Q: What does DFT-PBEsol give for Cu1 Ga1 O6 W2 in R3?
A: The N(E) within ~0.2 eV of E_F is 0.501 states/eV per atom.

Q: What does Boltzmann equation in PET-MAD, on a structure that the potential relaxed and DFT didn't give for P6 Sn1 Zn7 in P4₂/nmc (temperature: 300)?
A: The MLIP-BTE average phonon linewidth normalized by frequency at 300 K is 10.09 %.

Task: estimate the DFT-r2SCAN result for Gd1 Lu7 O12 in I2₁2₁2₁.
Answer: bulk modulus B 160 GPa

Q: What does GFN1-xTB (tight binding) give for hexagonal-diamond Ge?
A: The V/N is 24.3 Å³ per atom.
Experimentally, Ge (Fd-3m) has a volume of 22.63 Å³/atom (diffraction).

Task: estimate the DFT-r2SCAN result for Mn3CuAl4 in Pmmm.
Answer: 44 component of the elastic stiffness tensor in Voigt notation 73.4 GPa, 55 component of the elastic stiffness tensor in Voigt notation 107 GPa and 66 component of the elastic stiffness tensor in Voigt notation 119 GPa

Q: What does DFT-r2SCAN give for Zr3NbFe8 in R3m?
A: The niobium site moment is -0.86 μ_B.

Q: What does r²SCAN+U give for As2 O7 V1 in P2₁?
A: The bulk modulus B is 55 GPa.

Q: What does DFT-r2SCAN give for alpha-B₆O (T = 300 K)?
A: The frequency at which the normalised accumulated lattice thermal conductivity for 100 nm crystallites reaches 50% is 278 cm-1 and the frequency at which the normalised accumulated lattice thermal conductivity for 100 nm crystallites reaches 90% is 530 cm-1.